Simulation summary

Crystal & Space group & System & lab value & Functional & Remark & Result \\
\hline
BaTaV2O8 & P1 & - & - & DFT-r2SCAN & - & Néel temperature 24 K; magnetic ordering temperature in the mean-field approximation 68 K; Weiss constant θ -40 K \\
Mg$_2$Cr$_3$O$_8$ & P$\bar{1}$ & - & - & r2SCAN+U & - & shear modulus G 61.8 GPa; Young modulus 163 GPa; transverse contraction ratio 0.31; D$_{calc}$ 4.13 g/cm³; modulus of hydrostatic compression 135 GPa; universal anisotropy 2.9 \\
BaMnGe & P4/nmm & at a pressure of 1 GPa & BaMnGe (P4/nmm) at ambient pressure: ordered moment 3.7 μB (powder, for Mn, neutron diffraction) & DFT-r2SCAN & doubtful: it relaxed to a cell whose proportions differ from the given one's by over 8% & density of electronic states g(E) within roughly 0.2 eV on either side of the Fermi level 0.570 states/eV per atom; spin polarization near the Fermi level 0.16 %; largest atomic spin magnetic moment 4.118 Bohr magnetons \\
LiCoAs & P4/nmm & - & - & DFT-r2SCAN & - & imaginary permittivity ε″ at 633 nm 13 \\
Pt$_3$AuO$_6$ & Cmmm & - & - & DFT-HSE06 & - & largest magnitude of the magnetisation integrated over one Au-centred atomic sphere 0.49 Bohr magnetons; largest magnitude of the magnetisation integrated over one O-centred atomic sphere 0.20 Bohr magnetons \\
Ag3AsS4 & Pmn21 & - & - & DFT-HSE06 & - & calculated minimum direct energy gap 1.73 eV; calculated electronic band gap E$_g$ with SOC included 1.70 eV \\
Fe2Ni7 & P-31m & - & - & DFT-r2SCAN & metallic, and in good metals electrons carry most of the heat & B/G 2.30; longitudinal speed of sound 6.06 km s⁻¹; shear-wave speed c$_s$ 3.18 km s⁻¹; average acoustic velocity 3.56 km s⁻¹; Θ$_D$ 479 K; κ$_{ph}$,min 1.4 W m⁻¹ K⁻¹ \\
Sc2Co3Ga & R-3m & - & - & PET-OMat-S (machine-learned potential) & - & softest optical mode frequency at q = 0 (negative if unstable) 99.30 cm-1 \\
CaZnSn & P6$_3$/mmc & - & - & DFT-r2SCAN & - & magnetic moment 0.00 μB/atom \\
Ba$_4$CaLa$_3$Te$_8$ & R$\bar{3}$m & - & - & r2SCAN+rVV10 & - & avg. Bader vol. (Ba) 29.3 Å^3; avg. Bader vol. (Ca) 15.4 Å^3; avg. Bader vol. (La) 25.0 Å^3; avg. Bader vol. (Te) 49.1 Å^3 \\
Y$_3$Cu$_4$Zn$_4$ & Immm & - & - & DFT-r2SCAN & - & atomic volume 18.1 Å³/atom \\
PbCdF$_6$ & P$\bar{3}$1c & - & - & r2SCAN + spin-orbit coupling & - & SOC-induced valence-band spin splitting 0.00 meV; coefficient α of the SOC-induced valence-band spin splitting 0.00 eV Å; spin-orbit-induced spin splitting in the conduction band 0.00 meV; conduction band spin splitting parameter α$_c$ 0.00 eV Å \\
SrAg$_2$Al & R$\bar{3}$m & - & - & DFT-r2SCAN & - & spectral reflectance R(λ) at 450 nm 57 %; spectral reflectance R(λ) at 550 nm 53 %; spectral reflectance R(λ) at 633 nm 71 %; spectral reflectance R(λ) at 650 nm 73 % \\
La$_2$NiTiO$_6$ & P2$_1$/c & - & - & r2SCAN+U & - & ∂E$_g$/∂p -6.0 meV/GPa; calculated hydrostatic deformation potential of the gap (dE_g/dlnV) 1.00 eV; calculated volume deformation potential of the minimum direct band gap 1.10 eV; d ln μ/d ln V of the magnetic moment μ 0.02; modulus of hydrostatic compression 167 GPa \\
V$_4$CoRu$_5$ & P4/mmm & - & - & DFT-r2SCAN & - & d ln μ/d ln V of the magnetic moment μ 2.83; modulus of hydrostatic compression 245 GPa \\
Co2O3 & Pbcn & - & - & r2SCAN+U & - & avg. Bader vol. (Co) 7.2 Å^3; avg. Bader vol. (O) 8.9 Å^3 \\